We ran PBE on antifluorite Mg2Ge [Fm-3m] (at 4.5 GPa) and found that its lowest optical phonon at the zone centre (negative if imaginary) is 241.5 cm⁻¹, its mean linear thermal expansion coefficient at 300 K is 11.75 10⁻⁶/K, its mean Grüneisen parameter at 300 K is 1.296, its heat capacity at constant pressure at 300 K is 69.36 J/(mol K) and its entropy at 298.15 K is 83.82 J/(mol K). Experiment gives Mg2Ge (Fm-3m) at ambient pressure a linear thermal expansion coefficient of 15 10⁻⁶/K (300 K), a Grüneisen parameter of 1.38 (high-temperature value, thermal expansion), a heat capacity of 69.62 J/(mol K) (300 K) and a standard entropy of 20.67 cal/(mol K) (298 K).

When 3R-CuAlO$_2$ (under an applied pressure of 8 GPa) is calculated with PBEsol, the lowest optical phonon at the zone centre (negative if imaginary) is 148.3 cm⁻¹, the mean linear thermal expansion coefficient at 300 K is 5.423 10⁻⁶/K, the thermal expansion coefficient across the c axis at 300 K is 7.875 10⁻⁶/K, the mean Grüneisen parameter at 300 K is 1.117, the heat capacity at constant pressure at 300 K is 69.00 J/(mol K) and the entropy at 298.15 K is 61.84 J/(mol K). Experiment gives CuAlO2 (R-3m) at ambient pressure a standard entropy of 16 cal/(mol K) (298 K). Experiment gives CuAlO2 (delafossite, R-3m) at ambient pressure a linear thermal expansion coefficient of 4.1 10⁻⁶/K (along c) and a linear thermal expansion coefficient of 11.2 10⁻⁶/K (along a, 298 to 1273 K).

We ran LDA on Cu3Au-type Pd$_3$Pb and found that its lowest optical phonon at the zone centre (negative if imaginary) is 97.62 cm⁻¹, its mean linear thermal expansion coefficient at 300 K is 12.03 10⁻⁶/K, its mean Grüneisen parameter at 300 K is 2.546, its heat capacity at constant pressure at 300 K is 99.96 J/(mol K) and its entropy at 298.15 K is 160.96 J/(mol K).

We ran PBEsol on CdZnSe$_2$ [P3m1] and found that its lowest optical phonon at the zone centre (negative if imaginary) is 38.91 cm⁻¹, its mean linear thermal expansion coefficient at 300 K is 5.424 10⁻⁶/K, its thermal expansion coefficient across the c axis at 300 K is 6.332 10⁻⁶/K, its thermal expansion coefficient along the c axis at 300 K is 3.608 10⁻⁶/K, its mean Grüneisen parameter at 300 K is 0.584 and its heat capacity at constant pressure at 300 K is 95.84 J/(mol K).

When arsenopyrite-type OsAsS is calculated with PBEsol, the lowest optical phonon at the zone centre (negative if imaginary) is 130.5 cm⁻¹, the mean linear thermal expansion coefficient at 300 K is 5.359 10⁻⁶/K, the mean Grüneisen parameter at 300 K is 1.378, the heat capacity at constant pressure at 300 K is 65.64 J/(mol K) and the entropy at 298.15 K is 71.04 J/(mol K).

We ran PET-OMAD-S (machine-learned potential) on HfSnS$_4$ [I$\bar{4}$] and found that its lowest optical phonon at the zone centre (negative if imaginary) is 69.23 cm⁻¹, its mean linear thermal expansion coefficient at 300 K is 27.53 10⁻⁶/K, its mean Grüneisen parameter at 300 K is 0.642, its heat capacity at constant pressure at 300 K is 138.06 J/(mol K) and its entropy at 298.15 K is 217.86 J/(mol K).

We ran PBEsol on AlB2-type HfB$_2$ [P6/mmm] and found that its lowest optical phonon at the zone centre (negative if imaginary) is 452.0 cm⁻¹, its mean linear thermal expansion coefficient at 300 K is 4.698 10⁻⁶/K, its thermal expansion coefficient across the c axis at 300 K is 4.063 10⁻⁶/K, its thermal expansion coefficient along the c axis at 300 K is 5.969 10⁻⁶/K, its mean Grüneisen parameter at 300 K is 1.369 and its heat capacity at constant pressure at 300 K is 48.30 J/(mol K). Experimentally, it has a linear thermal expansion coefficient of 6.5 10⁻⁶/K (ceramic, 298 to 773 K), a linear thermal expansion coefficient of 5.2 10⁻⁶/K (in the basal plane, 300 K, high-temperature X-ray powder diffraction), a linear thermal expansion coefficient of 6.81 10⁻⁶/K (along c, 300 to 1000 K, X-ray diffraction) and a heat capacity of 11.89 cal/(mol K) (293 K).

We ran PET-OMAD-S (machine-learned potential) on defect chalcopyrite HgAl$_2$Se$_4$ [I$\bar{4}$] and found that its lowest optical phonon at the zone centre (negative if imaginary) is 47.97 cm⁻¹, its mean linear thermal expansion coefficient at 300 K is 8.864 10⁻⁶/K, its mean Grüneisen parameter at 300 K is 0.622, its heat capacity at constant pressure at 300 K is 161.91 J/(mol K) and its entropy at 298.15 K is 258.16 J/(mol K).